DFT results

Within DFT (r2SCAN), CsCr3V2Se8 (space group C2/m) is found to have an energy above the convex hull of 0.0 meV atom⁻¹, an atomisation energy per atom of 3.92 eV atom⁻¹ and a mass density of 5.49 g/cc.
mitrofanovite Pt3Te4 (space group R-3m) was studied in PBEsol with spin–orbit coupling, where its ρa(300 K) equals 13 μΩ cm and its resistivity ρc at T = 300 K equals 40 μΩ cm. When it is measured, the resistivity is 26 μΩ cm (trigonal layered mitrofanovite, single crystal, in the basal plane, 295 K, four-point probe).
Within MVS, BeCd2Zn2Te5 (space group Imm2) is found to have a calculated VBM–CBM gap of 2.76 eV.
face-centered cubic tantalum was studied in AM05+SOC, where its DOS within ~0.2 eV of EF equals 1.345 states/eV per atom and its mean magnitude of the group velocity on the Fermi surface equals 5.101 10⁵ m/s.
Within r2SCAN+rVV10, Ba3Au2As4 (space group C2/m) is found to have an average interband ε₂ between 800 and 2500 nm of 16.
Within DFT (r2SCAN), LiSr2InB4O10 (space group P21/c) is found to have an average QTAIM atomic volume of Li of 3.2 Å³, an average QTAIM atomic volume of Sr of 16.8 Å³, an average QTAIM atomic volume of In of 11.2 Å³, an average QTAIM atomic volume of B of 1.5 Å³ and an average QTAIM atomic volume of O of 15.0 Å³.
LaFe3Al2 (space group P6/mmm) was studied in DFT (r2SCAN), where its La 5d PDOS at EF (states/eV/La atom) equals 0.68, its La 4f PDOS at EF (states/eV/La atom) equals 0.047, its Fe 3d PDOS at EF (states/eV/Fe atom) equals 0.38 and its Al 3p PDOS at EF (states/eV/Al atom) equals 0.16.
Within DFT (r2SCAN), Sr2MgZn4Ge3 (space group P-4m2) is found to have a calculated VBM–CBM gap of 0.00 eV.
Within DFT (r2SCAN), SiO2 (space group I-42d) is found to have a modulus of rigidity of 80 GPa and a Young's modulus E of 213 GPa. As measured, SiO2 (amorphous, fused silica) has a shear modulus of 32 GPa and a Young's modulus of 72 GPa (298 K).
a ZrSiO4(100)/TaC(100) stack was studied in r2SCAN+rVV10 (remark: this method missed its lab check), where its high-frequency relative permittivity ε∞ of the film normal to the interface equals 3.83.
Within r2SCAN and r2SCAN+rVV10, Sn2Te5 (space group C2/m) is found to have a static k value of 56.6.
RbMgIrCl6 (space group P312) was studied in DFT (LDA) (remark: doubtful), where its reciprocal of the direction-averaged inverse hole effective mass equals 3.334 m₀.
Within r2SCAN with HSE06 band edges, a Na/ZnS(110) stack (remark: this method failed a lab check: a barrier's change between two contacts on one III–V crystal; this method failed a lab check: a barrier's change between two nitrides or other such compounds on Si or Ge) is found to have a Schottky barrier Φn of 0.39 eV and a Schottky barrier Φp of 2.97 eV.
Within DFT (r2SCAN), BaIn(BF4)F2 (space group P1) (remark: signs depend on the cell's orientation) is found to have a r33^ion of -2.99 pm/V, a r21^ion of -1.84 pm/V, a r31^ion of 1.07 pm/V, a r32^ion of -1.24 pm/V, a r22^ion of 1.33 pm/V and a r12^ion of 1.13 pm/V.
Within r2SCAN+rVV10, Cd5TeS4 (space group I-4m2) (at 300 K) is found to have a κL along a in a single 100 nm grain of 2.8 W/m-K, a single-grain lattice thermal conductivity κl (b axis, 100 nm grain) of 2.8 W/m-K and a lattice thermal conductivity κL of an individual 100 nm crystallite along the c axis of 1.3 W/m-K.
Within r2SCANh, CdHg3S4 (space group P-43m) (+1.5% biaxial strain in the (110) plane) is found to have a calculated VBM–CBM gap of 0.63 eV.
Mg5PdIn2Ga2 (space group P4/mbm) was studied in DFT (r2SCAN), where its unscreened plasma frequency equals 4.98 eV, its Fermi velocity vF (rms) equals 7.79 ×10⁵ m/s, its ρ0 × λ equals 17.0 ×10⁻¹⁶ Ω m², its lowest plasma frequency ωp equals 4.42 eV, its maximum plasma frequency equals 5.95 eV and its figure of merit ρλ along the optimal transport axis equals 12.7 ×10⁻¹⁶ Ω m².
Within hybrid DFT (HSE06), holes in CaTi5O11 (space group Pnma) (remark: The holes are so heavy that they may hop rather than move in bands, which the calculation assumes) is found to have a maximum PF/τ at 300 K of 9.3 ×10¹⁰ W/(m K² s), a maximum PF/τ at 600 K of 16 ×10¹⁰ W/(m K² s) and a maximum PF/τ at 900 K of 20 ×10¹⁰ W/(m K² s).
Within r2SCAN+rVV10, Mg3In2Se6 (space group R3) is found to have a wavenumber shift per unit pressure of the highest-lying mode of 9.4 cm-1/GPa, a mode Grüneisen parameter γ of the highest optical phonon of 0.97, a γ_min for phonon modes with ω ≥ 50 cm-1 of -0.2 and a bulk modulus of 35 GPa.
Within r2SCAN+rVV10, C16H28N2NiO8 (space group P-1) is found to have an energy above the convex hull of 195 meV atom⁻¹, an atomisation energy per atom of 4.47 eV atom⁻¹ and a mass density of 1.72 g/cc.
BaSiF6 (space group R-3m) (+2% uniaxial strain along [0001]) was studied in DFT (r2SCAN), where its lowest zone-centre optic mode frequency (negative when imaginary) equals -27.91 1/cm.
Sn3Ge5 (space group P-4m2) (-1.5% biaxial strain in the (110) plane) was studied in DFT-PBEsol, where its DOS within ~0.2 eV of EF equals 0.064 states/eV per atom, its E(ε) − E(0) equals 3.601 meV atom⁻¹ and its mean in-plane stress (negative in compression) equals -1.456 GPa.
Within hybrid DFT (HSE06), LaBi3Ge3Se9S3 (space group R3c) is found to have a calculated direct band gap of 1.91 eV.
Within hybrid DFT (HSE06), C3H5N13O2 (space group C2/c) is found to have a calculated VBM–CBM gap of 4.58 eV.
Y3Co7Si2 (space group R-3m) was studied in DFT (r2SCAN), where its average QTAIM atomic volume of Y equals 14.4 Å³, its average QTAIM atomic volume of Co equals 14.9 Å³ and its average QTAIM atomic volume of Si equals 13.6 Å³.
Within r2SCAN+U shifted to the HSE06 gap, SrMnCr2O8 (space group P-3m1) is found to have a calculated E_onset − Eg of 0.03 eV, a direct absorption onset at α = 10 μm⁻¹ of 2.86 eV, an α_dir(589 nm) of 0.00 per μm and an ideal solar cell efficiency for a 0.5 μm thick absorber with direct absorption only of 7.6 %.
Within DFT (r2SCAN), Y3Mg3RhCuAu (space group P-6) (remark: metallic, and in good metals electrons carry most of the heat) is found to have a K/μ of 3.10, a compressional wave velocity of 4.16 km/s, a transverse elastic wave velocity vt of 1.97 km/s, a mean sound speed of 2.22 km/s, a characteristic Debye temperature Θ of 238 K and a minimum lattice contribution to the thermal conductivity of 0.58 W/m-K.
ScPtAu2 (space group P4mm) was studied in DFT (r2SCAN), where its volume-specific absorption cross-section σ_abs/V of a small sphere in H₂O (400–700 nm) equals 10 μm²/μm³ and its volume-specific absorption cross-section σ_abs/V of a small sphere in H₂O (700–1350 nm) equals 6.7 μm²/μm³.
Within r2SCAN-L, PdPbI6 (space group R-3m) is found to have a volume of 43.0 Å3/atom.
TaP (space group I41md) was studied in r2SCAN with spin–orbit coupling (remark: The undoped crystal's own electrons and holes change the coefficient by 10 μV/K or more up to 10²⁰ per cm³ at 300 K, up to 10²⁰ at 600 K and up to 10²¹ at 900 K, and the second set's often at heavier doping and lower temperature too. Those values, of which some even have their sign reversed, hang on the overlap, and on giving electrons and holes the same relaxation time. r2SCAN can close a real gap. HSE06 gives these bands no gap), where its relaxation-time-normalized electrical conductivity of the undoped crystal parallel to the a axis at 300 K equals 23 ×10¹⁸ per Ω m s, its relaxation-time-normalized electrical conductivity of the undoped crystal parallel to the a axis at 600 K equals 37 ×10¹⁸ per Ω m s, its relaxation-time-normalized electrical conductivity of the undoped crystal parallel to the a axis at 900 K equals 53 ×10¹⁸ per Ω m s, its σcc/τ at zero doping and T = 300 K equals 6.5 ×10¹⁸ per Ω m s, its σcc/τ at zero doping and T = 600 K equals 13 ×10¹⁸ per Ω m s and its σcc/τ at zero doping and T = 900 K equals 20 ×10¹⁸ per Ω m s.
Within DFT (r2SCAN), W2MoCoB3 (space group Cmcm) is found to have an unscreened free-carrier plasma energy ħω_p of 3.25 eV, a minimum unscreened plasma energy over polarizations of 2.79 eV, an αs (opaque sample) of 39 %, a daylight transmission at 10 nm thickness of 18 %, a hyperbolic spectral bandwidth Δ(ħω) of 0.00 eV and an average interband ε₂ between 800 and 2500 nm of 50.
Within DFT (r2SCAN), CuRuTeO6 (space group C2/c) (at 600 K) is found to have a force from third-order IFCs as % of that from second-order IFCs at classical thermal displacements of 21, a four-phonon share of heat-carrying phonon scattering in per cent of 19 and a coherences' conductivity κC as a percentage of total lattice thermal conductivity of 19.